| Formula | Symmetry | Theory | Remark | Average volume per atom [Å^3/atom] | experiment |
|---|---|---|---|---|---|
| Fe7V6 | #166 | DFT-PBEsol | doubtful | 11 | - |
| Li3NbO4 | #217 | DFT-HSE06 | - | 9 | volume = 9.30 Å³/atom (295 K, diffraction) |
| TaIrAl | #107 | r2SCAN+D3(BJ) | - | 15 | - |
| CdSiN2 | #122 | DFT-r2SCAN | - | 12 | - |
| Lu2Pd2In | #127 | DFT-r2SCAN | - | 21 | - |
| Al2O3 | #163 | DFT-r2SCAN | - | 9 | Al2O3 (R-3c): volume = 8.50 Å³/atom (diffraction) |
| La4RuZn2 | #12 | DFT-r2SCAN | - | 28 | - |
| cubic spinel CaFe2O4 | - | r2SCAN+U | - | 12 | - |